Computed values

When Ga2 Y1 (P6/mmm) is measured, the volume is 21.05 Å³/atom (diffraction). When Ga2 Y1 [P6/mmm] is calculated with r2SCAN, the volume is 20.8 Å³ per atom. We ran r2SCAN on Al1 Fe5 Pt6 [Cmmm] and found that its volume is 14.0 Å³ per atom. When C₁₃H₆F₅N [P1̄] is calculated with r2SCAN+rVV10, the volume is 10.1 Å³ per atom. When Mg3 Nb1 O5 [P321] is calculated with r2SCAN, the volume is 10.5 Å³ per atom. When Hf1 Mn1 O3 [R3̄] is calculated with r2SCAN+U, the volume is 12.2 Å³ per atom. When Hf3 Sc1 Ti2 [P6̄2m] is calculated with r2SCAN, the volume is 21.1 Å³ per atom. When Cd1 Cl5 Fe1 Tl1 [C2/c] is calculated with r2SCAN+U+rVV10, the volume is 27.1 Å³ per atom. In experiments on unstrained ZnAl2O4 (Fd-3m), the volume is 9.44 Å³/atom (diffraction). When gahnite (ZnAl₂O₄) (-3% biaxial strain in the (110) plane) is calculated with rigid-ion Morse (force field), the volume is 9.0 Å³ per atom. When Ga4 Pd4 Y3 [Immm] is calculated with r2SCAN, the volume is 18.9 Å³ per atom. We ran r2SCAN on Mg4 Nb1 O9 Ta1 [P3c1] and found that its volume is 10.7 Å³ per atom. When S2 Te1 Y2 [Immm] is calculated with PBEsol, the volume is 29.1 Å³ per atom. When LiAsO2 [P21/m] is calculated with PBEsol+D3(BJ) (remark: doubtful: it relaxed to a cell whose proportions differ from the given one's by over 8%), the volume is 12.1 Å³ per atom.